Simulation summary

compound; symmetry; theory; phonon entropy at 50 K [J/(mol K)]; phonon entropy at 100 K [J/(mol K)]; phonon entropy at 200 K [J/(mol K)]; phonon entropy at 298 K [J/(mol K)]; phonon entropy at 600 K [J/(mol K)]; phonon entropy at 1000 K [J/(mol K)]; observed
C-type Gd2O3; -; r2SCAN; 9.0; 31.5; 78.5; 117.0; 195.5; 257.5; standard entropy = 150.6 J/(mol K) (298.15 K, low-temperature calorimetry)
InAlSeS2; Cmc21; r2SCAN+rVV10; 18.0; 51.5; 110.0; 152.0; 234.5; 297.0; -
CsNi(CN)2Br; I4/mmm; r2SCAN; 41.3; 87.5; 158.2; 210.0; 312.2; 393.4; -
ThRh2; P63/mmc; r2SCAN; 23.4; 59.4; 106.5; 135.3; 186.9; 225.0; -
half-Heusler ThPtSn; -; r2SCAN; 21.0; 56.4; 102.9; 131.7; 183.6; 221.7; -
orthorhombic GdFe(CN)6·4H2O; Cmcm; r2SCAN+rVV10; 42; 130; 299; 439; 749; 1011; -
Mo2GaC MAX phase; P63/mmc; r2SCAN; 7.2; 29.6; 71.6; 103.2; 166.4; 215.6; -
K2NiF4-type Rb2NiF4; -; r2SCAN+U; 21.0; 68.6; 152.6; 213.5; 329.0; 416.5; -
monoclinic Ba2 Se5 Te1; Cm; r2SCAN+rVV10; 70.4; 164.8; 288.0; 364.8; 501.6; 603.2; -
monoclinic Br1 H1 O1 Rb2; P21/m; r2SCAN+rVV10; 38.0; 85.5; 148.0; 189.0; 266.0; 325.0; -
wurtzite AlP; P63mc; r2SCAN; 1.8; 8.8; 25.8; 40.8; 72.0; 96.8; AlP (F-43m): standard entropy = 11.3 cal/(mol K) (298 K)
triclinic As1 B1 O3; P-1; r2SCAN+rVV10; 9.5; 25.0; 56.0; 83.5; 148.0; 205.0; -
Sr2FeAsO6; Fm-3m; r2SCAN+U; 10; 48; 134; 207; 360; 482; -
rhombohedral B2 Mg1 O6 Pt1; R-3; r2SCAN; 4; 21; 71; 122; 248; 362; -
La4N2Te2S; C2/m; r2SCAN+rVV10; 42.3; 118.8; 234.0; 312.3; 461.7; 574.2; -
hexagonal Ge3 La1 V1; P63/mmc; r2SCAN; 15.0; 54.5; 121.5; 167.0; 251.5; 315.0; -
orthorhombic O4 Rh1 V1; Cmcm; r2SCAN; 4.2; 19.2; 58.8; 96.6; 181.8; 253.2; -
eta-Mn3N2; -; r2SCAN; 4.0; 22.5; 66.5; 104.0; 181.5; 243.0; -
monoclinic Al1 O3 V1; P21/m; r2SCAN+U; 1.5; 9.5; 36.5; 65.5; 135.5; 195.0; -
rhombohedral Cr8 Ga1 S16 Zn3; R3m; r2SCAN; 36; 160; 451; 680; 1134; 1484; -
orthorhombic Ge1 In2 S4; Pnma; r2SCAN; 30.1; 81.9; 169.4; 231.7; 348.6; 436.8; -
orthorhombic Ba1 S4 Tb2; Pnma; r2SCAN+rVV10; 27.3; 81.2; 172.9; 235.9; 353.5; 441.7; -
rhombohedral Ba1 C2 N2 O2; R-3c; r2SCAN; 15.4; 42.0; 86.1; 121.1; 203.7; 279.3; -
hexagonal Co1 K6 Se4; P63mc; r2SCAN+rVV10; 68; 187; 353; 458; 647; 786; -
ZnCoGeO4; P4122; r2SCAN+U; 4.9; 24.5; 75.6; 121.8; 226.1; 310.8; -
orthorhombic Ba2 Ge1 Se4; Ama2; r2SCAN+rVV10; 56.7; 131.6; 234.5; 299.6; 419.3; 508.2; -
tetragonal Ag1 As2 La2 Mn1 O2; P-4m2; r2SCAN; 36.0; 99.2; 200.0; 270.4; 403.2; 504.0; -
marcasite-type FeP2; -; r2SCAN; 0.6; 6.6; 28.5; 50.1; 96.3; 133.2; -
monoclinic Ca2 Mg1 Sn3 Te6; C2/m; r2SCAN+rVV10; 106; 252; 439; 554; 761; 913; -
orthorhombic B4 Mo1 Tb1; Pbam; r2SCAN; 3.6; 16.8; 51.0; 84.0; 166.2; 237.0; -
orthorhombic O3 Sc1 Sm1; Pnma; r2SCAN; 7.0; 25.0; 66.0; 102.0; 178.5; 240.0; -
Ba4OI6; P63mc; r2SCAN+rVV10; 126; 270; 441; 547; 736; 876; -